| crystal | space group | case | observed | method | calculated VBM–CBM gap [eV] |
|---|---|---|---|---|---|
| CuGaSeS | #24 | - | CuGaSeS (I-42d): band gap 2.08 eV (experimental value quoted from Samanta) | PBE0+SOC | 2.41 |
| Sr₆MnO₈ | #225 | - | - | hybrid DFT (HSE06) | 3.35 |
| Mg₀.₁₂₅Cd₀.₈₇₅GeAs₂ | #122 | random solid solution | - | hybrid DFT (HSE06) | 0.65 |
| Np2BrCl5 | Pm | - | - | hybrid DFT (HSE06) | 3.73 |